First-principles data

formula  symmetry  case  experiment  theory  average volume per atom [Å^3/atom]
LiMn2O3(OH)3  Cm  -  -  DFT (r2SCAN)  8
NaCdPb  P-62m  -  -  DFT (r2SCAN)  26
ZrHfC2  P-6m2  -  -  DFT (r2SCAN)  13
AcIr3In2  P6/mmm  -  -  DFT (PBE)  21
zinc-blende GaAs  F-43m  +3% uniaxial strain along [001]  unstrained GaAs (F-43m): volume 22.59 Å³/atom (diffraction)  GFN1-xTB (tight binding)  24
SrGa2Se4  I422  -  -  r²SCAN+rVV10  26
WC-type NbN  P-6m2  -2% uniaxial strain along [11-20]  unstrained NbN (P-6m2): volume 10.44 Å³/atom (diffraction)  DFT (PBE)  11
VOs2Al  Fm-3m  -  -  r²SCAN+rVV10  13
NaPr(CO3)2  Pmc21  -  -  DFT (PBE)  12
Ac3IrIn  Pm-3m  -  -  r²SCAN+rVV10  38
AuI2Br  P-1  -  -  r²SCAN+rVV10  35
EuPaCo2H6  P4/mmm  -  -  DFT (r2SCAN)  9
wurtzite MgS  -  -  MgS (Fm-3m): volume 17.61 Å³/atom (diffraction)  DFT (PBEsol)  23
Ti2Ta2NbCo5  P4/mmm  +3% biaxial strain in the (110) plane  -  PET-OMAD-S (machine-learned potential)  13
hexagonal ZnS  -  (0001) in-plane biaxial strain of -2%  unstrained ZnS (P63mc): volume 19.81 Å³/atom (diffraction)  Stillinger-Weber (force field)  19
I-Cu2WSe4  -  -  -  DFT (r2SCAN)  25
Mg3MnSe4  P-4m2  -  -  r²SCAN+rVV10  26
hexagonal close-packed Re  -  (10-10) in-plane biaxial strain of +3%  unstrained Re (P63/mmc): volume 14.71 Å³/atom (diffraction)  EAM (force field)  15
Li2CaTiO4  I-42m  -  -  DFT (r2SCAN)  11
Ba2SnPbO6  Fm-3m  -  -  CHGNet 0.3.0 (machine-learned potential)  16
L12 TiNi3  Pm-3m  -  TiNi3 (P63/mmc): volume 11.67 Å³/atom (diffraction)  DFT (PBEsol)  11
ilmenite-type ZnTiO3  R-3  -  -  r²SCAN+rVV10  10
BaZn2Si2  I4/mmm  -  -  PET-OMAD-S (machine-learned potential)  20
La4Pb2I  I-42d  -  -  DFT (PBE)  34
RbBrCl4  I4/mcm  -  -  DFT (PBE)  35
La2SnSe3  P-4m2  -  -  hybrid DFT (HSE06)  27
CaZn2Al2  I4/mmm  -  -  DFT (PBEsol)  19
ThAsN  I4/mmm  -  -  DFT (r2SCAN)  21
AlIn3  I4/mmm  -  -  rSCAN  24
Rb4ClF3  Pm-3m  -  -  PET-OMAD-S (machine-learned potential)  26
LiAgCl2  P4/mmm  -  -  DFT (PBE)  20
K2Ag2SnSe4  C222  -  K2Ag2SnSe4 (P2/c): volume 27.74 Å³/atom (diffraction)  r²SCAN+rVV10  27